Computed values

Within r²SCAN, KSbN2 [R-3m] is found to have a ρ of 5.44 g cm⁻³, an energy above the convex hull of competing phases of 397 meV per atom and an E_coh of 3.15 eV/atom.

the Gd-Pt-Ga compound Gd4PtGa12 [Im-3m] was studied in r²SCAN, where its magnetic moment per atom equals 0.00 μB/atom.

CsCl-type RuSi [Pm-3m] was studied in PBE, where its ρ equals 8.47 g cm⁻³, its energy above the convex hull of competing phases equals 7 meV per atom, its E_coh equals 6.29 eV/atom and its DOS at the Fermi level equals 0.135 per eV per atom. As measured, it has a density of 8.5 g/cm³ (β, B2).

Within PBEsol, sphalerite-type cadmium telluride (+3% biaxial strain in the (001) plane) is found to have an atomic volume of 34.4 Å³ per atom. When unstrained CdTe (F-43m) is measured, the volume is 34.01 Å³/atom (diffraction).

Within r²SCAN, LaZnPO [P4/nmm] is found to have a r2SCAN Boltzmann-transport lattice thermal conductivity κ_l along the best-conducting direction at 300 K of 10.02 W m-1 K-1, a κ-weighted median phonon MFP (r2SCAN, BTE, 300 K) of 30.5 nm, a direction-averaged phonon thermal conductivity of the isotopically pure crystal at 300 K from the Boltzmann transport equation with r2SCAN of 8.02 W m-1 K-1 and a four-phonon scattering fraction for heat-carrying modes at 300 K from the Boltzmann transport equation with r2SCAN of 7 %.

NaMgN (sodium magnesium nitride) [P4/nmm] was studied in r2SCAN+rVV10, where its ρ equals 2.53 g cm⁻³, its energy above the convex hull of competing phases equals 88 meV per atom and its E_coh equals 3.06 eV/atom.

Within r2SCAN+rVV10, magnesium scandium selenide spinel is found to have an electron density-of-states effective mass of 0.53 m_e, a lightest principal electron mass of 0.57 m_e, a maximum directional electron effective mass of 0.57 m_e, an energy of the next band above the CBM at the same k-point, relative to the CBM of 0.21 eV, a hole density-of-states effective mass of 1.94 m_e and an effective hole mass m_h* along the direction of smallest mass of 0.83 m_e.

Within VASP (PBEsol), ZnSe doped to 10^18 cm⁻³ with lithium and grown at 1000 °C with the anion chemical potential a fraction 0.4 of the way from the anion-poor to the anion-rich limit is found to have a log₁₀ of the free-hole density n_h in cm⁻³ of 17.71, a log10 of the solubility limit in cm⁻³ of 20.82 and a thermodynamic supersaturation of -0.700 eV.

ZrNiBi [F-43m] was studied in r²SCAN, where its Allen-Dynes logarithmic average frequency ω_ln calculated with the r2SCAN functional equals 11.7 meV, its intrinsic London penetration depth calculated with r²SCAN equals 59 nm, its intrinsic coherence length ξ_0 from r²SCAN equals 155 nm, its superconducting gap variation over the Fermi surface (r2SCAN) equals 32 % and its twice the first moment of the Eliashberg function α²F(ω) equals 122 meV².

RbKFe4S6 (rubidium potassium iron sulfide) [Amm2] was studied in r²SCAN, where its ΔH_f equals -0.92 eV/atom.

S2O3Cl4 [P-1] was studied in r2SCAN+D4, where its ΔH_f equals -0.71 eV/atom.

Be3H4ClF [P1] was studied in HSE06, where its magnetic moment per atom equals 0.00 μB/atom.

Within r²SCAN, the Pd-Hg compound PdHg2 [P4/mmm] is found to have a ΔH_f of -0.18 eV/atom.

FeNbI7 (iron niobium iodide) [Cm] was studied in r2SCAN+U, where its ρ equals 4.24 g cm⁻³ and its energy above the convex hull of competing phases equals 56 meV per atom.

Within PET-OMat-S (machine-learned potential), a two-dimensional (2D) nanosheet of lead dichloride (+1.5% biaxial strain in its plane) is found to have an elastic strain energy of 1.679 meV per atom and an average in-plane stress σ_2D (+ tensile, − compressive) of 0.316 N/m.

Within HSE06, La3YSe6 (lanthanum yttrium selenide) [R-3c] is found to have a computed minimum direct energy gap of 2.03 eV.

Ag3SnF7 (silver tin fluoride) [Cm] was studied in HSE06, where its computed minimum direct energy gap equals 2.94 eV.

Within r²SCAN, fcc elemental silver (at 1.5 GPa) is found to have a mean magnitude of the group velocity on the Fermi surface of 14.75 10⁵ m/s, an isotropically averaged Drude plasma energy of 9.402 eV and a direction-averaged resistivity scaling figure of merit (ρ_0λ) of 8.420 10⁻¹⁶ Ω m². When Ag (Fm-3m) at ambient pressure is measured, the plasma energy is 9.1 eV (Drude, interband term separate).

Within r²SCAN, YZr5Pb2Se [Amm2] (no spin) is found to have a ρ of 8.29 g cm⁻³, an E_coh of 5.09 eV/atom and a DOS at the Fermi level of 0.326 per eV per atom.

NaTlF2 [R-3m] was studied in r²SCAN, where its computed band-gap energy equals 2.85 eV.

Within PBE, NaLi3O2 (sodium lithium oxide) [Pn-3m] is found to have a highest Γ-point phonon frequency of the simulation cell of 567.4 1/cm.

NaMn2SbS [P4mm] was studied in r²SCAN, where its electron density-of-states effective mass equals 1.13 m_e, its lightest principal electron mass equals 0.83 m_e, its maximum directional electron effective mass equals 2.64 m_e, its energy of the next band above the CBM at the same k-point, relative to the CBM equals 0.16 eV, its hole density-of-states effective mass equals 2.76 m_e and its effective hole mass m_h* along the direction of smallest mass equals 0.32 m_e.

Within PBEsol, GaBP2 [P3m1] is found to have a ΔH_f of -0.15 eV/atom.

neodymium tantalate [P21] was studied in PBEsol, where its high-frequency dielectric constant equals 5.11, its lowest optical phonon frequency at Γ equals 61 1/cm, its highest Γ-point phonon frequency including LO–TO splitting equals 874 1/cm and its mean wavenumber of the polar vibrational modes equals 151 1/cm. In the lab, NdTaO4 (M-type fergusonite, I2/a, C2/c) shows an electronic permittivity of 4.57 (ceramic, 300 K, infrared reflectivity fit).